HSE06 hybrid DFT predicts that monoclinic Cl6KMo [Cm] has a calculated VBM–CBM gap of 1.41 eV.
r2SCAN meta-GGA predicts that antiperovskite InNSc3 has a density of 4.95 g/cm^3, a signed distance to the hull of all other phases (positive above) of -113 meV atom⁻¹, an E_coh of 5.13 eV/atom and a total DOS at the Fermi energy of 0.47 per eV per atom.
r2SCAN meta-GGA predicts that La2Au4GeSi3 [P-4m2] has an imaginary part of the dielectric constant due to interband transitions at 0.5 eV of 53, an imaginary part of the dielectric constant due to interband transitions at 0.75 eV of 42, an imaginary part of the dielectric constant due to interband transitions at 1 eV of 30, an imaginary part of the dielectric constant due to interband transitions at 1.25 eV of 19, an imaginary part of the dielectric constant due to interband transitions at 1.5 eV of 15 and an imaginary part of the dielectric constant due to interband transitions at 2 eV of 21.
G₀W₀@r2SCAN (with r2SCAN's spin-orbit coupling added) gives triclinic As2GeO7 [P1] a calculated G0W0+SOC direct band gap of 5.65 eV and a calculated energy difference between the lowest direct and fundamental quasiparticle gaps (G₀W₀ including spin–orbit coupling) of 0.10 eV.
HSE06 hybrid DFT gives Al2AsSb [P-4m2] (+2.4% biaxial strain in the (001) plane, other dimensions held) a calculated Eg^dir of 1.312 eV, a strain energy Es of 12.96 meV atom⁻¹ and a mean in-plane stress (negative in compression) of 3.193 GPa.
r2SCAN meta-GGA predicts that monoclinic C2Ta2V [C2/m] (remark: metallic, and in good metals electrons carry most of the heat) has a B/G of 1.72, a longitudinal speed of sound of 6.16 km s⁻¹, a S-wave velocity VS of 3.53 km s⁻¹, an average sound speed v_avg of 3.92 km s⁻¹, a Debye characteristic temperature of 509 K and a minimum lattice contribution to the thermal conductivity of 1.4 W m-1 K-1.
In the lab, BaMn2P2 (I4/mmm) shows an ordered moment of 4.2 μB (ThCr2Si2-type tetragonal, powder, for Mn, neutron diffraction). RPBE gives BaMn2P2 [I4/mmm] a m_spin(Mn) of 3.21 μ_B.
As measured, BiTe (P-3m1) has a volume of 33.94 Å³/atom (diffraction). PET-OMAD-S (machine-learned potential) predicts that BiTe [F-43m] has an average volume per atom of 46.4 Å³ per atom.
r2SCAN meta-GGA gives SrSb2B4O12 [C2/c] a density of states effective mass for electrons of 0.65 mₑ, an effective density of states for electrons at T = 300 K of 1.3e+19 cm^-3, an energy separation between the two lowest conduction bands of 0.84 eV, a hole effective mass of 5.0 mₑ, a hole density-of-states effective mass of 3.8 mₑ and a hole effective density of states (Nv) at 300 K of 1.8e+20 cm^-3.
r2SCAN meta-GGA predicts that a free-standing 2D crystal of BiFS (remark: doubtful) has a valence band maximum below the vacuum level of 7.31 eV.
r2SCAN+rVV10 gives monoclinic As2BaLaSe6 [P21/c] an energy above the convex hull of 0.0 meV atom⁻¹, an E_coh of 4.08 eV/atom and a density of 5.47 g/cm^3.
HSE06 hybrid DFT gives NaCeCuCl6 [C2/c] a largest magnitude of the magnetisation integrated over one Ce-centred atomic sphere of 0.97 μ_B and a largest magnitude of the magnetisation integrated over one Cu-centred atomic sphere of 0.70 μ_B.
r2SCAN+rVV10 predicts that the (110) surface of Cs2HgO2 [I4/mmm] (ending in Cs2HgO2 over Cs2HgO2) has a vertical relaxation of surface oxygen (negative towards the centre of the slab) of -0.10 Å, a vertical relaxation of surface cesium (negative towards the centre of the slab) of 0.03 Å and a vertical relaxation of surface mercury (negative towards the centre of the slab) of -0.09 Å.
r2SCAN meta-GGA predicts that CsLiSnBr4Cl2 [C2] (-2% biaxial strain in the (001) plane) (remark: without LO-TO splitting) has a maximum zone-center phonon frequency (no LO-TO splitting) of 301 cm-1.
SevenNet-l3i5 (machine-learned potential) gives tetragonal Ag2NbO4Tl [I-42m] (remark: without LO-TO splitting) a maximum zone-center phonon frequency (no LO-TO splitting) of 728 cm-1.
MACE-MPA-0 (machine-learned potential) gives trigonal MoNNb [P31m] an average volume per atom of 13.0 Å³ per atom.
r2SCAN meta-GGA predicts that orthorhombic CdMg2Ni3Zn2 [Immm] (same cell size and shape as Mg2CdPd3Zn2) has an electronic DOS in a window of about ±0.2 eV centered on the Fermi energy of 0.391 states/eV per atom.
r2SCAN meta-GGA gives rhombohedral Be2F8Rb3 [R-3m] a CIE 1976 lightness of 23, an a* value of 0.00, a CIELAB yellow-blue coordinate b* of 15 and a metric chroma C*ab of 15.
r2SCAN meta-GGA predicts that tetragonal AuZr [P4/nmm] has an unscreened free-electron (Drude) plasma energy of 4.46 eV, a smallest eigenvalue of the unscreened plasma frequency tensor of 3.94 eV, a position of the lowest plasmon resonance of 13.32 eV, a solar-weighted absorptance of an optically thick sample of 46 %, a fraction of daylight transmitted by a 10-nm-thick film of 18 % and an energy width ΔE of the hyperbolic window of 0.00 eV.
r2SCAN with HSE06 band edges gives Cl on O's site in SrO3 [Aea2] (site 8b at 0.12 0.14 0.62) (remark: further charges may be stable) an emission bandwidth at 300 K for electron capture by a center of charge 0 of 0.78 eV.
r2SCAN+rVV10 gives orthorhombic Bi3Na3Sr2Yb [Amm2] an imaginary part of the dielectric constant due to interband transitions at 0.5 eV of 2.6, an imaginary part of the dielectric constant due to interband transitions at 0.75 eV of 2.1, an imaginary part of the dielectric constant due to interband transitions at 1 eV of 2.3, an imaginary part of the dielectric constant due to interband transitions at 1.25 eV of 1.7, an imaginary part of the dielectric constant due to interband transitions at 1.5 eV of 1.9 and an imaginary part of the dielectric constant due to interband transitions at 2 eV of 4.7.
r2SCAN+rVV10 gives a film of Pm-3m TbMg(110) on R-3m Bi4Te3(01-15) (remark: this method failed a lab check: work of separation) an ideal work of separation of 1.94 J/m^2.
r2SCAN with HSE06 band edges gives an Al atom occupying a Ge lattice site in wurtz-stannite Ag2CdGeS4 (remark: further charges may be stable) a (+/−) CTL above the VBM of 0.02 eV and a (+/−) CTL below the CBM of 1.74 eV.
r2SCAN+rVV10 gives sulvanite-type Cu3NbTe4 an average on-site force constant of Cu of 81 N/m, an average on-site force constant of Nb of 276 N/m and an average on-site force constant of Te of 138 N/m.